First-principles data

| formula | space group | case | functional | result | measured |
|---|---|---|---|---|---|
| Bi2 O7 Y2 (1 0 1) | P21 | 3 O termination above Bi, BiO2, BiO, YO2, BiO, Y, YO2 and YO3 | r2SCAN | position of filled surface states above the valence band edge 0.12 eV; offset of the empty surface band minimum below the bulk CBM 0.65 eV; mean of the two principal surface stresses (tension positive) 0.1 N/m | - |
| NaLi2CuBr4 | I-42m | Mg on Li's site | r²SCAN+rVV10 with HSE06 band edges | ε(+/0) − Ev 3.12 eV; Ec − ε(+/0) 0.91 eV; ε(0/-) − Ev 3.13 eV; Ec − ε(0/-) 0.90 eV | - |
| calcium metaniobate | C2/m | +1% isotropic strain within the (001) plane | PBEsol | ε(0) 17.3 | unstrained CaNb2O6 (Pbcn): static permittivity 22.8 (298 K, component 11, at 5-500 kHz) |
| Br5 Cl1 Cs2 Mo1 | Fmm2 | - | r²SCAN+U+rVV10 | Cs 5p orbital occupancy per atom 6.0; centre of gravity of the occupied Cs 5p states with respect to the top of the valence band -6.48 eV; Mo 4d orbital occupancy per atom 4.5; centre of gravity of the occupied Mo 4d states with respect to the top of the valence band -2.95 eV; Br 4p orbital occupancy per atom 5.4; centre of gravity of the occupied Br 4p states with respect to the top of the valence band -1.41 eV | - |
| KGdTe2 | R-3m | at 300 K | r²SCAN+rVV10 | frequency at 50% cumulative lattice thermal conductivity for 100 nm grains 55 1/cm; frequency at 90% cumulative lattice thermal conductivity for 100 nm grains 110 1/cm | - |
| strontium metasilicate | P212121 | - | r2SCAN | atomic volume 14.2 Å^3/atom | SrSiO3 (C2/c): volume 14.92 Å³/atom (293 K, diffraction) |
| titanium phosphide (0001) | P63/mmc | half a plane of P termination above Ti | r2SCAN | Δz of surface P (positive away from the slab center) -0.04 Å | - |
| Tm(SeO3)Cl | Pnma | - | r2SCAN | shortest Se–O distance 1.67 Å; shortest Tm–O distance 2.16 Å; shortest Tm–Cl distance 2.68 Å | - |